At the r2SCAN meta-GGA level, Cu<sub>2</sub>Te (copper(I) telluride) in C2/m shows a mean atomic volume of 20 Å^3/atom.
At the r2SCAN meta-GGA level, Hf<sub>4</sub>PtSi<sub>5</sub> in C2/m shows a mean atomic volume of 16 Å^3/atom.
According to DFT (PBEsol), SrMg<sub>3</sub>Cu<sub>2</sub> in P6/mmm has a mean atomic volume of 22 Å^3/atom.
Experiment gives CaTeO3 (P-1) a volume of 16.41 Å³/atom (200 K, diffraction). According to r2SCAN meta-GGA, CaTeO3 in Pnma has a mean atomic volume of 15 Å^3/atom.
At the DFT (PBEsol) level, GeSi2 in I41/amd shows a mean atomic volume of 21 Å^3/atom.
According to PET-OMAD-S (machine-learned potential), La<sub>2</sub>Pt<sub>8</sub>NiPd in P6/mmm has a mean atomic volume of 18 Å^3/atom.
As measured, KBS2 (R-3c) has a volume of 24.41 Å³/atom (diffraction). According to r2SCAN meta-GGA, KBS2 in R-3c has a mean atomic volume of 25 Å^3/atom.
According to SOGGA, HfCo<sub>2</sub>NiSi<sub>5</sub> in P3m1 (uniaxially strained by +0.8% along [0001]) has a mean atomic volume of 14 Å^3/atom.
According to r2SCAN meta-GGA, MoMnGaC in P-6m2 has a mean atomic volume of 12 Å^3/atom.
At the MACE-MPA-0 (machine-learned potential) level, SrPdPt2O6 in Cmmm shows a mean atomic volume of 13 Å^3/atom.
In experiments on RhPb2 (I4/mcm), the volume is 21.64 Å³/atom (diffraction). According to LAK, RhPb<sub>2</sub> in Fm-3m has a mean atomic volume of 26 Å^3/atom.
At the r2SCAN meta-GGA level, CuSbAsO<sub>6</sub> in C2/c shows a mean atomic volume of 11 Å^3/atom.
At the r2SCAN meta-GGA level, TaPd<sub>6</sub>Au<sub>5</sub> in Cmmm shows a mean atomic volume of 16 Å^3/atom.
At the r2SCAN meta-GGA level, HfTi<sub>2</sub>Ni in P4/mmm shows a mean atomic volume of 16 Å^3/atom.
According to PET-OMat-S (machine-learned potential), Cs4Au2BiSb in Amm2 has a mean atomic volume of 45 Å^3/atom.
At the r2SCAN meta-GGA level, Sc<sub>4</sub>Rh<sub>7</sub>Si<sub>6</sub> in Im-3m shows a mean atomic volume of 15 Å^3/atom.